HgGaTe2 (I4/mcm) by DFT-r2SCAN → E_form -0.2 eV atom⁻¹
SmAcBe2O5 (Cc) by DFT-r2SCAN → E_form -3.3 eV atom⁻¹
CaSn(PO4)2 (C2/m) by DFT-r2SCAN → E_form -2.6 eV atom⁻¹
Mg2CdZnSeS3 (Cm) by DFT-PBEsol → E_form -1.0 eV atom⁻¹
Sr2BiSbO2Te3 (Cm) by DFT-r2SCAN → E_form -1.5 eV atom⁻¹
InSiS (P-3m1) by r2SCAN+rVV10 → E_form -0.4 eV atom⁻¹
Mg4RhPt3 (I4/mmm) by DFT-r2SCAN → E_form -0.8 eV atom⁻¹
ZrNbMo2Si2 (Pmn21) by MS0 (remark: doubtful: it includes the strain energy of another functional's geometry) → E_form -0.5 eV atom⁻¹
Y3Si5ON9 (Pbcm) by r2SCANh → E_form -1.8 eV atom⁻¹
MoNi (Pmma) by optB88-vdW → E_form 0.0 eV atom⁻¹
RhSeBr (P21/m) by r2SCAN+rVV10 → E_form -0.6 eV atom⁻¹
VMoN2 (Pmma) by DFT (LDA) (remark: doubtful: it includes the strain energy of another functional's geometry) → E_form -1.1 eV atom⁻¹
MgAg2Zn6 (Immm) by DFT-r2SCAN → E_form 0.0 eV atom⁻¹
CaCr2O4 (Cmcm) by r2SCAN+U → E_form -2.7 eV atom⁻¹ [experiment: CaCr2O4 (Pnma): formation enthalpy = -1830 kJ/mol (298 K, thermochemical tables)]
Th5GeSe4 (I4/m) by DFT-r2SCAN → E_form -1.6 eV atom⁻¹
Mg5Ag2In2 (Cmce) by DFT-r2SCAN → E_form -0.1 eV atom⁻¹